Crystal  Symmetry  Case  Functional  Remark  Result  measured
La3Pd4Ag2  C2/m  -  DFT-r2SCAN  -  partial DOS of La 5d states at EF per eV and La atom 0.65; partial DOS of La 4f states at EF per eV and La atom 0.063; partial DOS of Pd 4d states at EF per eV and Pd atom 0.12; partial DOS of Ag 4d states at EF per eV and Ag atom 0.034  -
zinc-blende GaN  F-43m, No. 216  N vacancy hopping, ion charge: -3, path: the easiest  r2SCAN on a learned potential's paths  -  E_mig 2.80 eV  -
ordered CdTe0.875Se0.125  F-43m, No. 216  Te antisite on the Cd site, site 16e at 0.62 0.62 0.62, in the growth that favours it most  r2SCAN+rVV10 with HSE06 band edges  further charges may be stable  energy of defect formation with the Fermi level at the gap centre 1.31 eV  -
O2Sn  P42/mcm, No. 132  -  r2SCAN+rVV10  -  average volume per atom 16 A^3/atom  O2Sn (P42/mnm): volume = 11.92 Å³/atom (diffraction)
La3N5W  I4/mcm, No. 140  electron carriers  r2SCAN + spin-orbit coupling  The undoped crystal's own electrons and holes change the coefficient by 10 μV/K or more up to 10¹⁹ per cm³ at 900 K, and the second set's often at heavier doping and lower temperature too. Those values hang on the gap, and on giving electrons and holes the same relaxation time. r2SCAN usually makes a gap too narrow. HSE06 gives these bands a gap of 1.57 eV  maximum power factor per unit relaxation time (PF/τ) at 300 K 17 ×10¹⁰ W/(m K² s); maximum power factor per unit relaxation time (PF/τ) at 600 K 34 ×10¹⁰ W/(m K² s); maximum power factor per unit relaxation time (PF/τ) at 900 K 42 ×10¹⁰ W/(m K² s)  -
CoAsO4  Imma  -  r2SCAN+U  -  formation enthalpy -1.2 eV atom⁻¹  -
Ag3Au2Zn3  Pmmm  -  DFT-r2SCAN  -  Drude plasma frequency 8.38 eV; Fermi-surface rms average of vF 12.9 ×10⁵ m/s; ρ0λ product 9.29 ×10⁻¹⁶ Ω m²; lowest Drude plasma frequency 8.32 eV; maximum plasma energy ħω_p 8.44 eV; resistivity–mean free path product along the best axis 8.95 ×10⁻¹⁶ Ω m²  -
Bi2CoY5  Pnma, No. 62  -  r2SCAN+rVV10  -  volume scaling exponent of the magnetic moment 0.80  -